Computed values

When unstrained MnGe (P213) is measured, the band gap is 0 eV (a metal, no gap).
Q: What does HSE06 hybrid DFT give for manganese monogermanide (P213) (+1.5% axial strain in the [001] direction)?
A: The computed band gap is 0.00 eV.

Experimentally, Co2TiGe (Fm-3m) has a formation enthalpy of -237.2 kJ/mol, or -0.6146 eV/atom (powder, 298 K, high-temperature direct synthesis calorimetry).
Q: What does r2SCAN meta-GGA give for Co2TiGe (P63/mmc)?
A: The heat of formation is -0.34 eV per atom.

Q: What does r2SCAN+U give for Mg2FeNbO6 (R3)?
A: The average Bader volume of Mg is 4.7 Å3, the average Bader volume of Fe is 7.9 Å3, the average Bader volume of Nb is 9.0 Å3 and the average Bader volume of O is 13.3 Å3.

Q: What does r2SCAN meta-GGA give for the (01-12) surface of ternary skutterudite Rh2Ge3Se3 (R-3) (ending in half a plane of Rh4Ge2Se2 over 2 Se)?
A: The Δz of surface Ge (positive away from the slab center) is -1.00 Å and the Δz of surface Se (positive away from the slab center) is -0.12 Å.

Task: estimate the SevenNet-l3i5 (machine-learned potential) result for K2MgGeO4 (I-4).
Answer: lowest zone-center optical phonon frequency (negative if imaginary) 80.21 1/cm

Task: estimate the r2SCAN+rVV10 result for C15H18FeLiN (P-1).
Answer: electron occupation of the 1s subshell per hydrogen atom 0.7 and occupied H 1s band center relative to the valence band maximum -6.60 eV

Q: What does r2SCAN+rVV10 give for Y4SnTe4 (C2/m)?
A: The elastic tensor component C11 is 68.5 GPa, the elastic tensor component C12 is 29.7 GPa, the elastic tensor component C13 is 19.9 GPa, the elastic tensor component C22 is 83.0 GPa, the elastic tensor component C23 is 14.8 GPa and the elastic tensor component C33 is 97.7 GPa.

Q: What does HSE06 + spin-orbit coupling give for Ca3Te2S (P-3m1)?
A: The undoped electrical conductivity over relaxation time along the a axis at 900 K is 6.2e-05 ×10¹⁸ per Ω m s and the ratio of c-axis electrical conductivity to relaxation time at 900 K without doping is 3.7e-05 ×10¹⁸ per Ω m s.

Task: estimate the LAK result for Ti3Ta2Ge3 (P63/mcm).
Answer: density of states within about 0.4 eV of the Fermi energy 0.644 states/eV per atom

Q: What does r2SCAN+rVV10 shifted to the HSE06 gap give for Cs3La2TbSe6 (C2/m)?
A: The refractive index along c* at a wavelength of 589 nm is 2.32, the refractive index at 589 nm for light polarized along b is 2.43 and the refractive index for 589 nm light polarised parallel to the a-axis is 2.43.

Q: What does r2SCAN+rVV10 give for Tl4PdP2S8 (P-1)?
A: The Vzz(P) is 1.87 ×10²¹ V/m² and the quadrupole asymmetry parameter for phosphorus is 0.47.

Q: What does r2SCAN meta-GGA give for Pd3Ga (I4/mcm)?
A: The L* value is 82, the CIE a* is -3, the CIE b* is 4 and the chroma (C*ab) is 5.